DFT results

r2SCAN meta-GGA run on monoclinic Cu2O10Se2Tl (C2/m) finished: V/N = 15 Å3/atom
MS-PBEl run on tetragonal Al2Cu2NbPd2Ti (P-4m2) finished: V/N = 15 Å3/atom
r2SCAN meta-GGA run on orthorhombic BaIn3Ir (Pnma) finished: V/N = 26 Å3/atom
r2SCAN+rVV10 run on triclinic B4BiH3O9 (P-1) finished: V/N = 10 Å3/atom
r2SCAN+rVV10 run on rhombohedral Ca2LaNbO6 (R3), (0001) plane strained biaxially by +1% finished: V/N = 14 Å3/atom
DFT (PBEsol) run on half-Heusler YNiBi (F-43m) finished: V/N = 22 Å3/atom
r2SCAN meta-GGA run on VO2F (P1) finished: V/N = 12 Å3/atom
r2SCAN+rVV10 run on rhombohedral I6Li2Mn (R-3) finished: V/N = 32 Å3/atom
HSE03 run on tetragonal LuPd4 (I4/m) finished: V/N = 17 Å3/atom
rev-vdW-DF2 run on tetragonal Cl2O2Te (P4/mmm) finished: V/N = 23 Å3/atom
r2SCAN meta-GGA run on tetragonal BInIr2Rh (P4/mmm) finished: V/N = 14 Å3/atom
MACE-MPA-0 (machine-learned potential) run on monoclinic GaLuNb2O8 (Cm) finished: V/N = 14 Å3/atom
r2SCAN meta-GGA run on orthorhombic Cu5Sc6Zn (Cmmm) finished: V/N = 17 Å3/atom
r2SCAN meta-GGA run on tetragonal O3SnSr, pressurized to 3 GPa finished: V/N = 13 Å3/atom [measured: O3SnSr (Pnma) at ambient pressure: volume 13.13 Å³/atom (diffraction)]
DFT (PBEsol) run on orthorhombic BrCl5CsGeTl (Imm2) finished: V/N = 28 Å3/atom
rVV10 run on orthorhombic ordered Mo0.5W0.5NbS2Se2 (Pmm2) finished: V/N = 21 Å3/atom
SOGGA run on CaLa2Ir (R3m), at 6 GPa finished: V/N = 29 Å3/atom
r2SCAN meta-GGA run on cubic Cs2HgTe (Fm-3m) finished: V/N = 46 Å3/atom
r2SCAN+rVV10 run on trigonal Ag2Mo3Te6 (P-31m) finished: V/N = 24 Å3/atom
PET-OMat-S (machine-learned potential) run on tetragonal Co8Fe (I4/mmm) finished: V/N = 11 Å3/atom
r2SCAN+rVV10 run on monoclinic GaK3Te3 (P2_1/c) finished: V/N = 37 Å3/atom
r2SCAN meta-GGA run on Ba2Ca5 (R-3m) finished: V/N = 48 Å3/atom
r2SCAN meta-GGA run on rhombohedral AlGe3S21Y9 (R3) finished: V/N = 21 Å3/atom
r2SCAN+rVV10 run on monoclinic Al12MnVW4Zn6 (Pm) finished: V/N = 14 Å3/atom
vdW-DF3-opt2 run on rhombohedral Hf3SeTe2 (R32) finished: V/N = 22 Å3/atom
rev-vdW-DF2 run on tetragonal B2Co2NSr (I4/mmm), pressurized to 5 GPa finished: V/N = 11 Å3/atom
SCAN+rVV10 run on rhombohedral Ga2MgO4 (R3m) finished: V/N = 10 Å3/atom
r2SCAN meta-GGA run on rhombohedral GaPt8Sr3 (R3m) finished: V/N = 19 Å3/atom
r2SCAN+D3(BJ) run on tetragonal HgI (I4/mmm), (001) plane strained biaxially by -2% finished: V/N = 35 Å3/atom [measured: unstrained HgI (I4/mmm): volume 35.39 Å³/atom (diffraction)]
r2SCAN meta-GGA run on tetragonal NbPt2Rh (P4/mmm) finished: V/N = 15 Å3/atom
r2SCAN meta-GGA run on B20 CrGe (P2_13), +1.5% axial strain in the [111] direction (remark: doubtful) finished: V/N = 14 Å3/atom
r2SCAN meta-GGA run on triclinic EuN2O2Si2 (P1) finished: V/N = 13 Å3/atom